First-principles data

GaAl2N2P (space group Cm), -1.2% biaxial strain in the (100) plane | LAK | calculated VBM–CBM gap: 0.69 eV
Sc6Pt2C (space group P21/c) | DFT-r2SCAN | Sc 3d orbital occupancy per atom: 1.8 | mean energy of the filled scandium 3d states measured from the Fermi level: -1.94 eV | Pt 5d orbital occupancy per atom: 9.0 | mean energy of the filled platinum 5d states measured from the Fermi level: -3.73 eV | C 2p orbital occupancy per atom: 3.5 | mean energy of the filled carbon 2p states measured from the Fermi level: -2.67 eV
MnP$_{4}$O$_{11}$ (space group P2$_{1}$/c) | r2SCAN+U | mean Bader charge on manganese atoms: 1.68 e | mean Bader charge on phosphorus atoms: 3.88 e | mean Bader charge on oxygen atoms: -1.56 e
La$_{3}$NiSn (space group P6$_{3}$/mmc) | DFT-r2SCAN | magnitude of e²qQ/h at the Ni site: 5.64 MHz | highest nuclear quadrupole resonance frequency of nickel: 2.82 MHz | main component V$_{zz}$ of the EFG tensor at Sn: -5.21 ×10²¹ V/m² | Sn-site field-gradient asymmetry parameter: 0.00
ordered Na$_{0.5}$Li$_{0.5}$NbO$_{2}$ (space group P$\bar{3}$m1) | DFT-r2SCAN | mean vibrational wavenumber of the Na sublattice: 251 1/cm | mean vibrational wavenumber of the Li sublattice: 326 1/cm | mean vibrational wavenumber of the Nb sublattice: 286 1/cm | mean vibrational wavenumber of the O sublattice: 466 1/cm
Li2AgCrCl6 (space group R3) | r2SCAN+U | average electron effective mass: 3.00 m0
boron monoselenide (BSe) (space group R$\bar{3}$m), at 2 GPa | PBEsol+D3 | hole effective mass m$_{h}$* harmonically averaged over directions: 0.493 m0
Ti5MoMn6 (space group Immm) | DFT-r2SCAN | compression modulus: 139 GPa
ScInF4 (space group C2/c), point defect V_F, site 8f at 0.11 0.1 0.94, in the growth that favours it most | r2SCAN with HSE06 band edges (remark: further charges may be stable) | formation energy at the VBM for charge state +1: -0.03 eV | formation energy at the VBM for charge state 0: 1.99 eV | formation energy at the VBM for charge state -1: 4.49 eV
RhSb2 (space group P21/c), -2.4% uniaxial strain along [100] | N12 | volume: 21.0 Å^3/atom [expt.: unstrained RhSb2 (P21/c): volume 21.58 Å³/atom (diffraction)]
Rb$_{2}$Te$_{5}$ (space group C2/m), (1 0 0)-oriented surface | r2SCAN+rVV10 | surface energy per unit area: 0.28 J/m2
ordered KSn$_{0.5}$Ge$_{0.5}$Br$_{3}$ (space group R3) | r2SCAN+rVV10 shifted to the HSE06 gap | long-wavelength limit of the optical refractive index n$_{∞}$: 2.11 | high-frequency dielectric constant ε$_{∞}$: 4.45 | refractive index at a wavelength of 589 nm: 2.39 | long-wavelength birefringence: 0.014 | birefringence at 589 nm: 0.039 | direct-transition absorption onset at α = 1 × 10⁴ cm⁻¹: 2.19 eV
Y6C3Te (space group P21/m) | DFT-r2SCAN | bandgap calculated with spin–orbit coupling (SOC): 0.00 eV
La2O2(CN2) (space group P63/mmc) | DFT-r2SCAN | calculated VBM–CBM gap: 4.05 eV
MnTaN (space group P4/nmm) | DFT-r2SCAN | net spin moment: 0.00 Bohr magnetons per atom
Ti$_{3}$FeRh$_{2}$ (space group Cmmm) | DFT-r2SCAN | reflectance (λ = 450 nm): 47 % | reflectance (λ = 550 nm): 52 % | reflectance (λ = 633 nm): 55 % | reflectance (λ = 650 nm): 55 %